Calculated properties

- 4H-SiC, ε$_{biax}$ = -2.4% in the (0001) plane, all other strains zero: PBE lowest ω$_{opt}$(Γ) (< 0 if imaginary) 190.2 cm⁻¹, average ε$_{∞}$ 7.030; vs measured: unstrained SiC (4-layer polytype, P63mc): electronic permittivity = 6.56 (in the basal plane, long-wavelength limit of Cauchy fit to measured indices)
- HfTiO$_{4}$ (hafnium titanium oxide) (I$\bar{4}$m2), +2% uniaxial deformation along [001]: PBEsol lowest ω$_{opt}$(Γ) (< 0 if imaginary) -76.69 cm⁻¹, average ε$_{∞}$ 5.394, isotropically averaged refractive index n(λ → ∞) 2.322, double refraction (n$_{e}$ − n$_{o}$) -0.141; vs measured: HfTiO4 (orthorhombic, Pbcn): refractive index = 2.2 (film, at 550 nm, annealed, XPS Hf:Ti 0.38:0.62)